Computed values

SevenNet-l3i5 (machine-learned potential) predicts that NaErO2 [I41/amd] has a cell volume per atom of 14 Å^3/atom. Experimentally, NaErO2 (C2/c) has a volume of 13.46 Å³/atom (diffraction). HSE06+D3(BJ) predicts that V2TiReS8 [Pmm2] has an electronic density of states near the Fermi level (within about 0.4 eV) of 0.088 states/eV per atom, a spin polarization ratio near the Fermi energy of 43.55 % and a maximum spin magnetic moment on a single atom of 0.940 μ_B. r2SCAN with HSE06 band edges predicts that F(Se) in Mg6SeS5 [C2/m] has a number of unpaired electrons in the +1 charge state of 0.00 and a number of unpaired electrons in the 0 charge state of 1. r2SCAN predicts that Y2Ru3Ga [P63/mmc] has a Bader volume averaged over Y sites of 14.8 Å³, a Bader volume averaged over Ru sites of 20.7 Å³ and a Bader volume averaged over Ga sites of 16.2 Å³. r2SCAN gives Y2NiPtSi4 [Amm2] an enthalpy of formation of -0.9 eV per atom. r2SCAN+rVV10 predicts that Zn0.4Sn0.39Mg0.21Ox glass (remark: a learned potential made the glass; this method failed its lab check; its conductivities tend to be low) has a kAF (T = 600 K) of 0.944 W/m-K. HSE06 gives Rb2MgTe2 [Ibam] a theoretical bandgap of 3.1 eV. r2SCAN predicts that CaNiRu [Imma] has a magnetization of 0.19 T and a Fermi-level spin polarization of -39 %. PBEsol predicts that Hg2Ag3 [C2/m] has an electronic density of states near the Fermi level (within about 0.2 eV) of 0.262 states/eV per atom, a VRH shear modulus G of 24.73 GPa, a Young's modulus E in the Hill approximation of 68.50 GPa, a Poisson's ratio νH in the Hill approximation of 0.385, a longitudinal sound velocity vl (polycrystalline) of 3.167 km s⁻¹ and a polycrystalline transverse sound velocity of 1.371 km s⁻¹. r2SCAN+rVV10 gives Ce2NI3 [C2/m] a me*[010] of 1.6 m₀, an electron effective mass at 11° from the a axis of 3.6 m₀ and an effective mass of electrons at an angle of 11° to the normal of the ab plane of 9.9 m₀. HSE06 with spin–orbit coupling gives hole transport in chondrodite (Mg5Si2O8F2) a highest power factor normalised by the relaxation time at room temperature of 9.1 ×10¹⁰ W/(m K² s), a highest power factor normalised by the relaxation time at 600 K of 12 ×10¹⁰ W/(m K² s) and a highest power factor normalised by the relaxation time at 900 K of 14 ×10¹⁰ W/(m K² s). r2SCAN+rVV10 shifted to the HSE06 gap gives C17H12Mn2O5 [Pmn21] a long-wavelength refractive index of 1.99, a high-frequency dielectric constant ε∞ of 3.98, a refractive index at 589 nm of 2.10, a zero-frequency electronic birefringence Δn(0) of 0.074, a birefringence (λ = 589 nm) of 0.144 and an Abbe coefficient of 11. r2SCAN gives VWIr6 [P-6m2] an enthalpy of formation of -0.5 eV per atom. r2SCAN gives CoNiAs2 [P-3m1] a spectral position of the reflectivity minimum of 410 nm and a dip reflectivity R_dip of 32 %. HSE06 predicts that RhGa2Al6 [P-62m] has a lowest zone-centre optic mode frequency (negative when imaginary) of 91.40 1/cm. HISS+SOC gives AgCuAl2Te4 [I-4] a theoretical bandgap of 2.2 eV.